Values from experiment

LaC2 (CaC2 type, I4/mmm, Z = 2) | lab-measured | unit-cell volume 101.5 Å³
TiO2 (anatase, I41/amd, Z = 4, single crystal) | lab-measured | unit-cell volume 135.9 Å³
Cu3SbSe4 (I-42m, Z = 2) | lab-measured | unit-cell volume 361.5 Å³
KTcO4 (I41/a, 24 atoms per cell) | lab-measured | unit-cell volume 407.8 Å³
Mg3Sb2 (α, P-3m1, 5 atoms per cell) | lab-measured | unit-cell volume 130.6 Å³
KGa11O17 (P63/mmc, 58 atoms per cell, single crystal, 298 K) | lab-measured | unit-cell volume 684.6 Å³
CrAgP2S6 (P2/c, Z = 2, 293 K, diffraction) | lab-measured | unit-cell volume 405.1 Å³
WO3 (P-1, 32 atoms per cell, diffraction) | lab-measured | unit-cell volume 421.9 Å³
Ba2YHO3 (anion-ordered Ruddlesden-Popper-type layered perovskite, tetragonal, P4/nmm, Z = 2, powder diffraction) | lab-measured | unit-cell volume 265.2 Å³
Ba5Ga5Sn (P-6m2, Z = 1, diffraction) | lab-measured | unit-cell volume 338 Å³
Ir3Si (U3Si type, I4/mcm, 16 atoms per cell) | lab-measured | unit-cell volume 216.6 Å³
UB12 (D2_f (UB12 type), Fm-3m, 52 atoms per cell) | lab-measured | unit-cell volume 417.7 Å³